Reported measurements

Researchers measured Au9In4 (high-temperature form, Cu9Al4 type, P-43m, Z = 4, X-ray powder diffraction) and found that its volume of the unit cell is 953.6 Å³, or 18.34 Å³ per atom.
When CuSeO3 (P21/c, 40 atoms per cell, diffraction) is measured, the volume of the unit cell is 534.3 Å³, or 13.36 Å³ per atom.